First-principles data

compound	space group	theory	remark	result	observed
AlTaV$_{6}$	Amm2	r2SCAN	-	fractional change in magnetic moment per fractional change in volume 11.0; bulk modulus −V(∂P/∂V) 151 GPa	-
CuO$_{6}$Ru$_{2}$	P4$_{2}$/mnm	r2SCAN	-	fractional change in magnetic moment per fractional change in volume 1.31; bulk modulus −V(∂P/∂V) 195 GPa	-
NiPd$_{2}$Rh	Cm	r2SCAN	-	fractional change in magnetic moment per fractional change in volume 0.92; bulk modulus −V(∂P/∂V) 197 GPa	-
A-site-ordered perovskite Cu$_{3}$HoMn$_{4}$O$_{12}$	-	r2SCAN+U	4f moments left out	fractional change in magnetic moment per fractional change in volume 0.74; bulk modulus −V(∂P/∂V) 222 GPa	-
CaN$_{3}$Sr$_{7}$	P3m1	r2SCAN+rVV10	-	fractional change in magnetic moment per fractional change in volume -0.76; bulk modulus −V(∂P/∂V) 26.5 GPa	-
GeMnV$_{6}$	Pm-3	r2SCAN	-	fractional change in magnetic moment per fractional change in volume 4.13; bulk modulus −V(∂P/∂V) 166 GPa	-
ScHf5Si4	P4/m	r2SCAN	-	fractional change in magnetic moment per fractional change in volume -3.21; bulk modulus −V(∂P/∂V) 140 GPa	-
Cu$_{5}$FePd$_{6}$	Cmmm	r2SCAN	-	fractional change in magnetic moment per fractional change in volume 0.10; bulk modulus −V(∂P/∂V) 175 GPa	-
NbCo2Ru	P4/mmm	r2SCAN	-	fractional change in magnetic moment per fractional change in volume 2.03; bulk modulus −V(∂P/∂V) 209 GPa	-
Ga$_{3}$Sb$_{3}$Sc$_{10}$	P-62m	r2SCAN	-	fractional change in magnetic moment per fractional change in volume 11.0; bulk modulus −V(∂P/∂V) 78.4 GPa	-
FeRu$_{4}$Ti$_{5}$	P4/mmm	r2SCAN	-	fractional change in magnetic moment per fractional change in volume 4.93; bulk modulus −V(∂P/∂V) 212 GPa	-
Ga$_{2}$PtZr$_{5}$	I4/mcm	r2SCAN	-	fractional change in magnetic moment per fractional change in volume 2.24; bulk modulus −V(∂P/∂V) 123 GPa	-
BFe$_{4}$Gd	P6/mmm	r2SCAN	-	fractional change in magnetic moment per fractional change in volume 0.51; bulk modulus −V(∂P/∂V) 146 GPa	-
Ag$_{3}$F$_{8}$Pd	R-3m	r2SCAN	-	fractional change in magnetic moment per fractional change in volume -0.55; bulk modulus −V(∂P/∂V) 69.4 GPa	-
CoMn$_{3}$O$_{16}$P$_{4}$	Pm	r2SCAN+U	-	fractional change in magnetic moment per fractional change in volume 0.17; bulk modulus −V(∂P/∂V) 55.5 GPa	-
SrCo2GaN	Cmcm	r2SCAN	-	fractional change in magnetic moment per fractional change in volume 1.71; bulk modulus −V(∂P/∂V) 96.5 GPa	-
Ba$_{2}$Co$_{5}$P$_{4}$	C2/m	r2SCAN	-	fractional change in magnetic moment per fractional change in volume 6.66; bulk modulus −V(∂P/∂V) 89.1 GPa	-
Ti4Ir2O	Fd-3m	r2SCAN	-	fractional change in magnetic moment per fractional change in volume 3.53; bulk modulus −V(∂P/∂V) 221 GPa	bulk modulus = 251.8 GPa
O$_{12}$Ti$_{6}$V	P-1	r2SCAN+U	-	fractional change in magnetic moment per fractional change in volume 0.10; bulk modulus −V(∂P/∂V) 204 GPa	-
CTi$_{4}$	R-3m	r2SCAN	-	fractional change in magnetic moment per fractional change in volume 4.61	-
Au$_{5}$CrPd$_{6}$	P2/m	r2SCAN	-	fractional change in magnetic moment per fractional change in volume 0.46; bulk modulus −V(∂P/∂V) 165 GPa	-
Co3Al	Cmcm	r2SCAN	-	fractional change in magnetic moment per fractional change in volume 0.74; bulk modulus −V(∂P/∂V) 174 GPa	-
MnAg3Au4	I4/mmm	r2SCAN	-	fractional change in magnetic moment per fractional change in volume 0.16; bulk modulus −V(∂P/∂V) 125 GPa	-
Cr$_{3}$IrZr$_{2}$	Cmcm	r2SCAN	-	fractional change in magnetic moment per fractional change in volume 2.14; bulk modulus −V(∂P/∂V) 132 GPa	-
O$_{9}$Pt$_{3}$Sr$_{2}$	I23	r2SCAN	-	fractional change in magnetic moment per fractional change in volume 0.03; bulk modulus −V(∂P/∂V) 70.4 GPa	-
GaMnMoN	P-3m1	r2SCAN	-	fractional change in magnetic moment per fractional change in volume 1.32; bulk modulus −V(∂P/∂V) 160 GPa	-
Ag$_{3}$CoLa$_{4}$	P4/mmm	r2SCAN	-	fractional change in magnetic moment per fractional change in volume 0.62; bulk modulus −V(∂P/∂V) 53.7 GPa	-
NiPV	Pnma	r2SCAN	-	fractional change in magnetic moment per fractional change in volume 4.11; bulk modulus −V(∂P/∂V) 181 GPa	-
CuGdPb	P6$_{3}$/mmc	r2SCAN	-	fractional change in magnetic moment per fractional change in volume -0.07; bulk modulus −V(∂P/∂V) 67.3 GPa	-
AgBa$_{3}$O$_{9}$Sb$_{2}$	P-3m1	r2SCAN	-	fractional change in magnetic moment per fractional change in volume 0.04; bulk modulus −V(∂P/∂V) 131 GPa	-
TaFeCoPt	Pmmm	r2SCAN	-	fractional change in magnetic moment per fractional change in volume 1.45; bulk modulus −V(∂P/∂V) 239 GPa	-